DFT results

According to r²SCAN+rVV10, H3O7PU (space group No. 4) has a volume per atom of 12.7 Å³/atom.
At the DFT-PBE level, antifluorite lithium telluride (-1.2% uniaxial strain along [111]) shows a volume per atom of 22.9 Å³/atom. In the lab, unstrained Li2Te (Fm-3m) shows a volume of 22.93 Å³/atom (diffraction).
According to DFT (r2SCAN), copper diselenite (CuSe2O5) (space group No. 15) has a volume per atom of 14.2 Å³/atom. In experiments on it, the volume is 13.97 Å³/atom (292 K, diffraction).
At the DFT (r2SCAN) level, AgCuFe2Te4 (space group No. 121) shows a volume per atom of 27.2 Å³/atom.
According to DFT-PBEsol, Al2AsP (space group R-3m) has a volume per atom of 17.0 Å³/atom.
At the DFT-PBE level, BiLaLu2O6 (space group No. 31) shows a volume per atom of 14.9 Å³/atom.
According to DFT (r2SCAN), carobbiite (potassium fluoride) has a volume per atom of 18.8 Å³/atom. As measured, it has a volume of 19.11 Å³/atom (diffraction).
According to DFT (r2SCAN), AuCs2 (space group No. 225) has a volume per atom of 53.4 Å³/atom.
At the PET-OMAD-S (machine-learned potential) level, fluorite-type PtSn2 shows a volume per atom of 22.4 Å³/atom. Measurements on PtSn2 (Fm-3m) find a volume of 22.19 Å³/atom (diffraction).
At the DFT (r2SCAN) level, GaH2K2Zn (space group No. 160) shows a volume per atom of 21.8 Å³/atom.
According to DFT-PBEsol, MgZn3 (space group P63/mmc) has a volume per atom of 15.4 Å³/atom.
At the DFT-PBE level, Sn2GeSi (space group P-4m2) (+1.2% biaxial strain in the (001) plane) shows a volume per atom of 29.2 Å³/atom.
According to PET-OMAD-S (machine-learned potential), niobium monoxide (NbO) (space group No. 221) has a volume per atom of 12.3 Å³/atom. In the lab, it shows a volume of 12.44 Å³/atom (diffraction).
At the optB88-vdW level, iridium oxide (IrO2) (space group No. 136) shows a volume per atom of 10.9 Å³/atom. Experimentally, it has a volume of 10.68 Å³/atom (diffraction).
According to DFT (r2SCAN), AlGaN2 (space group No. 160) (+0.8% biaxial strain in the (0001) plane) has a volume per atom of 11.1 Å³/atom.
According to r²SCAN+rVV10, PtInSn (space group F-43m) has a volume per atom of 21.9 Å³/atom.